First-principles data

- Tm3Rh8Sb4 (thulium rhodium antimonide) (space group Fm-3m): HSE06 (remark: 4f levels left out) theoretical bandgap 0.00 eV
- zinc-blende BeS (space group F-43m): HSE06 theoretical bandgap 4.16 eV [experiment: band gap 5.5 eV]
- GaS (gallium sulfide) (space group R-3m), (10-10) in-plane biaxial strain of +1%: HSE06+D3 theoretical bandgap 2.58 eV [experiment: GaS (3-layer polytype, R-3m): band gap 2.55 eV (film, room-temperature photoluminescence)]
- BaCuCr2O8 (barium copper chromium oxide) (space group P-1): r2SCAN+U theoretical bandgap 1.87 eV
- baddeleyite-type NbNO, (010) in-plane biaxial strain of +1%: r2SCAN theoretical bandgap 2.09 eV [experiment: NbNO (P21/c): optical gap 2.1 eV (at an unstated temperature, on a film)]
- PbMgCd4O2(OH)6F4 (space group Pm): HSE06 theoretical bandgap 2.73 eV
- SrMg3Si3 (space group Cmcm): r2SCAN theoretical bandgap 0.00 eV
- CuCd24Be7Se32 (space group P-43m): HSE06 theoretical bandgap 0.52 eV
- BiZnO3 (bismuth zinc oxide) (space group R3): G0W0 with spin-orbit coupling theoretical bandgap 1.54 eV
- Nb2MnFeIr2Al2 (space group P-4m2), +1.5% equibiaxial strain in (001), other strain components zero: PBEsol+DMFT theoretical bandgap 0.00 eV
- rutile PbO2, (100) in-plane biaxial strain of -2.4%: HSE06 theoretical bandgap 0.82 eV [experiment: unstrained PbO2 (β, P42/mnm): optical gap 1.7 eV]
- TiS3 (titanium sulfide) (space group Cmcm), (010) in-plane biaxial strain of -0.75%: HSE06+D3(BJ) theoretical bandgap 0.89 eV [experiment: unstrained TiS3 (P21/m): band gap 0.9 eV (77 K, photocurrent spectroscopy)]
- C17H14O4 (space group P-1): HSE06 theoretical bandgap 2.61 eV
- delafossite CuGaO2, +1% equibiaxial strain in (10-10), other strain components zero: r2SCAN50 theoretical bandgap 5.68 eV [experiment: unstrained CuGaO2 (R-3m): band gap 2.55 eV (powder, optical absorption)]
- SrS3 (strontium sulfide) (space group P-421m): HSE06 theoretical bandgap 2.64 eV
- LaAs3S6 (space group P21/m): HSE06 theoretical bandgap 1.39 eV
- Mn2CrSe4 (manganese chromium selenide) (space group P-1): HSE06 theoretical bandgap 0.00 eV
- Bi2ScO4F (space group P4/mmm): HSE06 theoretical bandgap 2.60 eV
- Hf-Mo compound HfMo5 (space group Cmmm), at the lattice parameters of VMo5: r2SCAN theoretical bandgap 0.00 eV
- LaRuGe3 (lanthanum ruthenium germanide) (space group I4mm): r2SCAN theoretical bandgap 0.00 eV
- Cr-Au-In compound CrAu8In2 (space group Immm): r2SCAN theoretical bandgap 0.00 eV
- BeZnGe2As4 (space group I-4): GW (G0W0 from r2SCAN) theoretical bandgap 1.46 eV
- PtBrCl3 (space group Cc): HSE06 theoretical bandgap 2.17 eV
- CdCl2 (cadmium chloride) (space group P-3m1): HSE06 theoretical bandgap 5.00 eV [experiment: CdCl2 (phase not stated): band gap 6.7 eV (35 K, approximate, onset of interband transition above exciton peak, reflectance)]
- Zr-Ga compound Zr3Ga5 (space group Cmcm), (110) surface, film 11.0 angstroms in thickness: HISS theoretical bandgap 0.00 eV
- La2FeAlO6 (lanthanum iron aluminum oxide) (space group R-3): r2SCAN theoretical bandgap 1.69 eV
- IrPS (space group P213): r2SCAN theoretical bandgap 2.10 eV
- Co-Pt compound Co3Pt2 (space group P-3m1), (0001) in-plane biaxial strain of +1.5%: PBEsol+SOC theoretical bandgap 0.00 eV
- MgBe5S2Te4 (space group P3m1), +1.5% uniaxial strain along [0001]: TPSSh theoretical bandgap 1.29 eV
- Ti4GaGe (titanium gallium germanide) (space group P4/mmm): HSE06 theoretical bandgap 0.00 eV
- CsTl(SO4)2 (space group R-3): HSE06 theoretical bandgap 4.32 eV
- GdTa0.75Nb0.25O4 (space group C2/c), random alloy: HSE06 theoretical bandgap 5.41 eV